Computed values

Within PBEsol, monoclinic N2OZr2 in No. 12 is found to have an atomic volume of 12.0 A^3/atom.
tetragonal GeMn2W in No. 139 was studied in r²SCAN, where its atomic volume equals 14.2 A^3/atom.
Within rev-vdW-DF2, trigonal Pt2Se5Te3Zr2 in No. 156 (+1.2% (0001) biaxial strain) is found to have an atomic volume of 25.1 A^3/atom.
Within PBEsol, ScSe2 in Pmmn is found to have an atomic volume of 19.7 A^3/atom.
Within r2SCANh, tetragonal Ca2Ge7O16 in No. 117 is found to have an atomic volume of 11.9 A^3/atom. In the lab, it shows a volume of 11.92 Å³/atom (295 K, diffraction).
Within r²SCAN, tetragonal CoGaLa2Sb in No. 123 is found to have an atomic volume of 25.6 A^3/atom.
tetragonal BeCd2MgTe4 in No. 111 was studied in r²SCAN, where its atomic volume equals 31.3 A^3/atom.
Within HSEsol, orthorhombic B4Hf3 in No. 71 (under an applied pressure of 15 GPa) is found to have an atomic volume of 10.8 A^3/atom.
Within r²SCAN, tetragonal Cu2S2Sr in No. 141 is found to have an atomic volume of 22.1 A^3/atom.
Within r²SCAN, tetragonal CrPt2 in No. 139 is found to have an atomic volume of 14.5 A^3/atom.
Within r2SCAN+rVV10, K2PuI4Br2 in C2/m is found to have an atomic volume of 39.7 A^3/atom.
orthorhombic Al2Ni2O5 in No. 51 was studied in r2SCAN+U+rVV10, where its atomic volume equals 9.3 A^3/atom.
Within LDA, triclinic AlAuSe4Sn in No. 1 is found to have an atomic volume of 24.5 A^3/atom.
Within r²SCAN, orthorhombic Mg2SrZn6 in No. 71 is found to have an atomic volume of 20.3 A^3/atom.
Ga2AlN3 in Imm2 (-1% biaxial strain in the (001) plane) was studied in PET-OMAD-S (machine-learned potential), where its atomic volume equals 11.0 A^3/atom.
Within rVV10, Ta2W3S8Se2 in Cm is found to have an atomic volume of 19.7 A^3/atom.